hexagonal SeZn by DFT (PBE) => volume 24 Å^3/atom; vs experiment: volume = 22.39 Å³/atom (diffraction)
tetragonal Ga3Ta (I4/mmm, no. 139), under biaxial strain of -1.2% in the (001) plane by PET-MAD-S 1.6 (machine-learned potential) => volume 15 Å^3/atom; vs experiment: unstrained Ga3Ta (I4/mmm): volume = 16.05 Å³/atom (diffraction)
ThFe2Si2 (Fmmm) by r2SCAN meta-GGA => volume 16 Å^3/atom
tetragonal BaH5LiNa2 (I4/mcm, no. 140) by r2SCAN meta-GGA => volume 14 Å^3/atom
hexagonal OSr (P6_3/mmc, no. 194) by r²SCAN+rVV10 => volume 17 Å^3/atom; vs experiment: OSr (Fm-3m): volume = 17.18 Å³/atom (diffraction)
MgZnSe2 (Cm) by DFT (PBE) => volume 25 Å^3/atom
rhombohedral SbI3 (R-3) by r²SCAN+D4 => volume 42 Å^3/atom; vs experiment: volume = 42.20 Å³/atom (diffraction)
rhombohedral GaO3Ta (R3m, no. 160) by r2SCAN meta-GGA => volume 13 Å^3/atom